DFT results

crystal	symmetry	case	functional	remark	result	measured
Ba6PtIn2O	Fm-3m	-	r²SCAN	-	average Ba Bader charge 1.14 e; average Pt Bader charge -1.56 e; average In Bader charge -1.88 e; average O Bader charge -1.49 e	-
Y6C3Se2S	C2/m, no. 12	+1% biaxial strain in the (001) plane	r2SCAN+D3(BJ)-ATM	-	total energy per atom referenced to zero strain 2.821 meV atom⁻¹; mean in-plane normal stress in the tension-positive convention 2.282 GPa	-
La2Rh5As2	P4/mmm	-	r²SCAN	-	shortest Rh–As bond length 2.37 Å; shortest La–Rh bond length 3.00 Å; nearest-neighbour Rh–Rh distance 3.00 Å	-
SmVO4	I41/a	electrons	r2SCAN + SOC	-	(S²σ/τ)_max at room temperature 24 ×10¹⁰ W/(m K² s); (S²σ/τ)_max at T = 600 K 35 ×10¹⁰ W/(m K² s); (S²σ/τ)_max at T = 900 K 35 ×10¹⁰ W/(m K² s)	-
Sn4CuPt3Sr2	P-4m2, no. 115	-	r²SCAN	-	average volume per atom 23 Å³/atom	-
YAg3	Pmmn	-	r²SCAN	-	stiffness matrix element C11 136 GPa; stiffness matrix element C12 63.5 GPa; stiffness matrix element C13 67.8 GPa; stiffness matrix element C22 109 GPa; stiffness matrix element C23 68.5 GPa; stiffness matrix element C33 125 GPa	-
C6H22B10Ge2	P2/c, no. 13	-	r2SCAN+rVV10	-	shortest C–H bond length 1.09 Å; shortest B–H bond length 1.18 Å; nearest-neighbour C–C distance 1.69 Å; shortest Ge–C bond length 1.94 Å	-
barium calcium tungstate	C2/m, no. 12	-	r²SCAN	-	Ba 5p PDOS per atom integrated over occupied states 5.9; VBM-referenced center of mass of the occupied Ba 5p partial DOS -10.63 eV; W 5d PDOS per atom integrated over occupied states 3.1; VBM-referenced center of mass of the occupied W 5d partial DOS -3.77 eV; O 2p PDOS per atom integrated over occupied states 5.1; VBM-referenced center of mass of the occupied O 2p partial DOS -1.75 eV	-
Ga4Pt3Ca2Ge	P-4m2, no. 115	-	r²SCAN	-	spectral extent of optical hyperbolicity 0.00 eV; mean imaginary dielectric constant ε₂ due to interband transitions at wavelengths of 800 to 2500 nm 40	-
copper(III) fluoride	-	freestanding sheet	HSE	-	unit-cell edge length a 5.024 Å; out-of-plane distance between the outermost atoms 2.027 Å	-
elpasolite CABB	-	-	GGA-PBEsol	-	average volume per atom 35 Å³/atom	-
Al2Cu4Mg3	C2/m, no. 12	-	r²SCAN	-	imaginary part of the dielectric constant due to interband transitions at 3 eV 12; imaginary part of the dielectric constant due to interband transitions at 5 eV 4.2	-
GdCoGe3	I4mm	-	LDA+U	-	net spin moment 1.4 μB/atom	-
CuNi5	P-6m2, no. 187	-	GGA-PBEsol	-	net spin moment 0.5 μB/atom	-
sodium magnesium hydride	Pnma, no. 62	conduction-band electrons	r2SCAN + SOC	-	(S²σ/τ)_max at room temperature 13 ×10¹⁰ W/(m K² s); (S²σ/τ)_max at T = 600 K 44 ×10¹⁰ W/(m K² s); (S²σ/τ)_max at T = 900 K 79 ×10¹⁰ W/(m K² s)	-
4H SiC(10-10) on a cubic ZnGa2O4(111) substrate	-	-	r2SCAN+rVV10	-	interface separation energy 3.61 J/m^2; smallest cross-interface atomic separation 1.62 Å; interfacial dipole 2.55 eV	-
AuLaO3	P2_1/m, no. 11	at 600 K	r²SCAN	-	median mean free path of heat-carrying phonons 25 nm; thermal-conductivity-weighted median phonon group velocity 2.1 km s⁻¹; median lifetime of heat-carrying phonons 11 ps	-
Y4CoPd3	Pmm2	-	r²SCAN	-	stiffness matrix element C11 100 GPa; stiffness matrix element C12 69.9 GPa; stiffness matrix element C13 51.9 GPa; stiffness matrix element C22 111 GPa; stiffness matrix element C23 78.6 GPa; stiffness matrix element C33 126 GPa	-
Bi3Al5O12	Ia-3d	Cr on Al's site, site 24d at 0.38 0 0.25	r2SCAN with HSE06 band edges	further charges may be stable	no. of unpaired e⁻ (charge +3) 0.00; no. of unpaired e⁻ (charge +2) 1; no. of unpaired e⁻ (charge +1) 2; no. of unpaired e⁻ (charge 0) 3; no. of unpaired e⁻ (charge -1) 4; no. of unpaired e⁻ (charge -3) 4	-
C11H14O5	P2_1, no. 4	-	r2SCAN+rVV10	-	m*_DOS (electrons) 2.1 mₑ; N_c at room temperature 7.5e+19 cm⁻³; CB1–CB2 separation 0.11 eV; hole eff. mass 13 mₑ; m_h* (DOS) 9.8 mₑ; effective density of states in the valence band at room temperature 7.7e+20 cm⁻³	-
SnDy2S5	Pbam, no. 55	at 300 K	r²SCAN	-	median mean free path of heat-carrying phonons 33 nm; thermal-conductivity-weighted median phonon group velocity 2.5 km s⁻¹; median lifetime of heat-carrying phonons 13 ps	-
V4W3Ru2	P-3m1	-	r²SCAN	-	shear modulus 128 GPa; elastic modulus 331 GPa; Poisson's ratio 0.30; volumetric mass density 12.5 g/cc; bulk modulus (K) 272 GPa; universal anisotropy factor A_U 0.12	-
Co2VTaGe2	Pm, no. 6	-	r2SCAN + SOC	-	spin splitting of the valence band 0.00 meV; conduction-band spin splitting 0.00 meV	-
Co5Cu3Sr7BaO24	Cm, no. 8	-	r2SCAN+U	-	average volume per atom 11 Å³/atom	-
OsBa2H6	Fm-3m, no. 225	-	r²SCAN	-	band gap pressure coefficient 17.1 meV/GPa; calculated band gap volume deformation potential -0.79 eV; calculated hydrostatic deformation potential of the lowest direct gap (dE/d ln V) -1.59 eV; bulk modulus (K) 46.1 GPa	-
AlCu4	Cmmm, no. 65	-	PET-OMat-S (machine-learned potential)	-	ΔE_f 0.1 eV/atom	-
Rb2CdU2Se6	C2/m	-	r2SCAN+rVV10	-	spin polarization of the current 100 %	-
Zr4CaN5	Immm, no. 71	-	r²SCAN	-	principal EFG component V_zz at the Ca site -3.07 ×10²¹ V/m²; EFG asymmetry parameter η at the Ca site 0.52; magnitude of the Ca quadrupole coupling constant 3.03 MHz; highest nuclear quadrupole resonance frequency of calcium 0.632 MHz	-
Im-3m Na(100) on Cmcm HfGe2(010)	-	-	r2SCAN+rVV10	-	interface separation energy 1.32 J/m^2; smallest cross-interface atomic separation 2.89 Å; contact potential across the interface -2.63 eV	-
Na3Ca3AlAs4	P63mc	-	diffusion Monte Carlo on cohesion (with LDA's fixed nodes)	-	diffusion Monte Carlo cohesive energy 3.19 eV/atom	-
C5H14ClN3	P2_1/c, no. 14	-	r2SCAN+D3(BJ)	-	average volume per atom 9 Å³/atom	volume 8.96 Å³/atom (143 K, diffraction)
GaMn4Se8	F-43m, no. 216	-	r²SCAN	-	magnetisation μ_0M 0.61 T; Fermi-level spin polarization 94 %	-